Simulation summary

Ti on Si's site next to interstitial H in beta-Si3N4 (P63/m) was studied in DFT (r2SCAN) (remark: some electrons of Ti_Si–H_i(-3) may be the host's own), where its (-3/-2) CTL above the VBM equals 4.78 eV. Ti4BCl6 (No. 113) was studied in r²SCAN+U, where its volume equals 21.3 Å^3/atom. Within PET-OMat-S (machine-learned potential), LiLuS2 (No. 141) is found to have a lowest zone-centre optic mode frequency (negative when imaginary) of 75.31 cm⁻¹. EuBi2O4Cl (No. 123) (at a temperature of 300 K) was studied in DFT (r2SCAN), where its lattice component of thermal conductivity (κl) equals 7.2 W/(m K), its isotopically pure lattice thermal conductivity equals 7.3 W/(m K), its lattice thermal conductivity at a grain size of 100 nm equals 5.5 W/(m K), its lattice thermal diffusivity αL equals 3.5 mm²/s, its constant-volume heat capacity equals 2.09 MJ/(m³ K) and its anharmonic linewidth/frequency (heat-capacity-weighted, %) equals 2.5. hexagonal SrAl2O4 (No. 173) was studied in DFT (r2SCAN), where its elastic modulus c11 equals 164 GPa, its elastic modulus c12 equals 78.2 GPa, its elastic modulus c13 equals 46.6 GPa, its elastic modulus c33 equals 135 GPa and its elastic modulus c44 equals 46.6 GPa. Pd2Cu3Au (No. 123) was studied in DFT (r2SCAN), where its number of 4d electrons per palladium atom in filled states equals 9.5, its band center ε_4d − EF of occupied Pd states equals -2.64 eV, its number of 3d electrons per copper atom in filled states equals 9.8, its band center ε_3d − EF of occupied Cu states equals -2.22 eV, its number of 5d electrons per gold atom in filled states equals 9.8 and its band center ε_5d − EF of occupied Au states equals -4.75 eV. ZnMnWO6 (P42nm) was studied in r²SCAN+U shifted to the HSE06 gap, where its theoretical energy difference ΔE (absorption onset minus band gap) equals 0.28 eV, its direct absorption edge (α = 10 μm⁻¹) equals 3.30 eV, its absorption coefficient at 589 nm from direct transitions equals 0.00 per μm and its η_max of an ideal 0.5 μm thick solar cell (direct transitions only) equals 6.9 %. Experimentally, BP (F-43m) at ambient pressure has a volume of 11.68 Å³/atom (diffraction). BP (No. 194) (at 2 GPa) was studied in PET-OMat-S (machine-learned potential), where its volume equals 10.2 Å^3/atom. Within DFT (r2SCAN), CoIr6Ga5 (No. 71) is found to have a Drude plasma energy ħΩ_p of 4.02 eV, a root-mean-square Fermi velocity of 7.62 ×10⁵ m/s, a ρλ of 24.9 ×10⁻¹⁶ Ω m², a minimum plasma frequency of 3.71 eV, a largest intraband plasma frequency of 4.22 eV and a product of bulk resistivity and mean free path (ρ0λ) along the optimal axis of 23.2 ×10⁻¹⁶ Ω m². the Zn(0001)–monolayer WS2 interface was studied in r²SCAN+rVV10, where its energy per unit area to separate the interface into unrelaxed slabs equals 0.405 J/m^2, its interlayer distance equals 3.24 Å, its WF of the contact equals 4.36 eV and its change in E_vac after adding the 2D layer equals 0.107 eV. Within DFT (r2SCAN), Ta5S8 (No. 194) is found to have a phonon free energy Fph(50 K) of 46 meV per atom, a phonon free energy Fph(100 K) of 44 meV per atom, a phonon free energy Fph(200 K) of 32 meV per atom, a phonon free energy Fph(298 K) of 10 meV per atom, a phonon free energy Fph(600 K) of -97 meV per atom and a phonon free energy Fph(1000 K) of -296 meV per atom. Sc4ZnGaAl2 (No. 166) was studied in DFT (r2SCAN) (remark: metallic, and in good metals electrons carry most of the heat), where its K/G equals 1.79, its vl equals 5.94 km s⁻¹, its transverse sound velocity equals 3.36 km s⁻¹, its average acoustic velocity equals 3.74 km s⁻¹, its Debye temperature (ΘD) equals 418 K and its glass limit of κ_lat equals 0.99 W/(m K). Within DFT (r2SCAN), TiNi14Si (P4/mmm) is found to have a PDOS(EF) of titanium 3d orbitals per eV per atom of Ti of 0.41, a PDOS(EF) of nickel 3d orbitals per eV per atom of Ni of 1.27 and a PDOS(EF) of silicon 3p orbitals per eV per atom of Si of 0.31. Within DFT (r2SCAN), Fe4Co2GeSi (P-4m2) is found to have a number of 4p electrons per germanium atom in filled states of 3.3, a band center ε_4p − EF of occupied Ge states of -4.80 eV, a number of 3p electrons per silicon atom in filled states of 3.2 and a band center ε_3p − EF of occupied Si states of -4.76 eV. Within DFT (r2SCAN), Fe5B2P (I4/mcm) is found to have a highest phonon frequency ω_max of 693 cm⁻¹, a phonon band center of 316 cm⁻¹, a θD (from mean phonon frequency) of 607 K, a largest phonon band gap of 103 cm⁻¹, a zero-point vibrational energy of 58.9 meV per atom and a specific heat at constant volume at 298 K of 0.487 J/(g K). The (010) surface of marcasite FeTe2 (Pnnm) (no spin) was studied in DFT (r2SCAN), where its surface energy per unit area equals 0.95 J/m^2. Within r²SCAN with HSE06 band edges, a Rh vacancy in RhGeTe (No. 61) is found to have a zero-phonon line energy E_ZPL for capture of a hole by the defect with charge 0 of 0.38 eV, a relaxation energy for hole capture in charge state 0 of 0.06 eV, a photoluminescence peak energy for radiative recombination of a valence-band hole with the defect in charge state 0 of 0.32 eV and an emission FWHM at 300 K for hole capture in charge state 0 of 0.13 eV. Ni9Ga2Ge (No. 123) was studied in r²SCAN + SOC, where its magneto-crystalline anisotropy energy E_MCA equals -0.0005 meV per magnetic atom and its magnetic polarization J (spin only) equals 0.20 T. Ta2GaC (R-3m) was studied in PET-MAD-S 1.6 (machine-learned potential), where its bulk modulus equals 169 GPa. Within r²SCAN+rVV10, La3GaO (Pm-3m) is found to have a number of 5d electrons per lanthanum atom in filled states of 2.0, a band center ε_5d − EF of occupied La states of -1.87 eV, a number of 4f electrons per lanthanum atom in filled states of 0.2, a band center ε_4f − EF of occupied La states of -2.33 eV, a number of 4s electrons per gallium atom in filled states of 1.2 and a band center ε_4s − EF of occupied Ga states of -5.81 eV. P-42m AgIn5Se8(001) on I41/amd BaCu2O2(001) was studied in r²SCAN+rVV10, where its W_sep equals 0.899 J/m^2, its d_min (film–substrate) equals 2.20 Å and its dipole-induced potential shift at the interface equals 0.918 eV. Rb3Tm2Cu4Br13 (No. 201) was studied in r²SCAN+rVV10, where its electric field gradient (EFG) Vzz at rubidium nuclei equals 2.03 ×10²¹ V/m², its Rb-site field-gradient asymmetry parameter equals 0.78, its Rb quadrupolar coupling magnitude equals 6.56 MHz, its highest Rb NQR frequency equals 3.60 MHz, its electric field gradient (EFG) Vzz at copper nuclei equals 0.067 ×10²¹ V/m² and its Cu-site field-gradient asymmetry parameter equals 0.00. the junction between Al0.3125Ga0.6875As and Zn0.5Cd0.5S0.5625Se0.4375 on a (110) GaAs substrate was studied in HSE06 + SOC (remark: this method failed a lab check: barrier for electrons), where its conduction-band offset (second layer minus the first layer) equals -0.588 eV. Within hybrid DFT (HSE06), BaMgCu2V2O8 (No. 147) is found to have a volume of 12.6 Å^3/atom. LiLaSbH (No. 129) was studied in DFT (r2SCAN), where its dNN(La–H) equals 2.48 Å and its dNN(Li–Sb) equals 2.81 Å. Within DFT (r2SCAN), NiPt3 (No. 47) is found to have an average QTAIM charge of Ni of 0.49 e and an average QTAIM charge of Pt of -0.16 e. Within DFT (r2SCAN), Sc5GeO5 (No. 12) is found to have a PDOS(EF) of scandium 3d orbitals per eV per atom of Sc of 0.40, a PDOS(EF) of germanium 4s orbitals per eV per atom of Ge of 0.001, a PDOS(EF) of germanium 4p orbitals per eV per atom of Ge of 0.057 and a PDOS(EF) of oxygen 2p orbitals per eV per atom of O of 0.020. L12 Mn3Sb was studied in DFT (r2SCAN), where its mass density equals 7.31 g cm⁻³, its formation energy ΔEcp relative to the most competing phases equals 57 meV per atom, its E_coh equals 3.13 eV/atom and its density of states at the Fermi level equals 0.75 per eV per atom. Mn2Se3 (R-3m) was studied in r²SCAN+rVV10, where its Re(ε) at 633 nm equals -1.5 and its ε2 at 633 nm equals 9.0. NaSrBO3 (P21/c) (at 300 K) was studied in DFT (r2SCAN), where its median free path ℓ of the phonons that carry heat equals 6.8 nm, its median heat-carrier speed equals 2.8 km s⁻¹ and its median lifetime of heat-carrying phonons equals 2.4 ps. Within r²SCAN+rVV10, TaSeS (No. 164) is found to have a net magnetic moment of the monolayer of 0.71 μB per formula unit, a layer thickness between outermost atomic planes of 3.21 Å, a strain ε of the layer when freed from the bulk of 0.0 %, an interlayer d-spacing of the bulk of 6.30 Å and a shortest distance between atoms in adjacent layers of 3.52 Å. TlHCl4 (No. 15) was studied in r²SCAN+rVV10, where its electric field gradient (EFG) Vzz at thallium nuclei equals -7.16 ×10²¹ V/m², its Tl-site field-gradient asymmetry parameter equals 0.06, its electric field gradient (EFG) Vzz at hydrogen nuclei equals 0.54 ×10²¹ V/m², its H-site field-gradient asymmetry parameter equals 0.03, its H quadrupolar coupling magnitude equals 0.037 MHz and its highest H NQR frequency equals 0.028 MHz.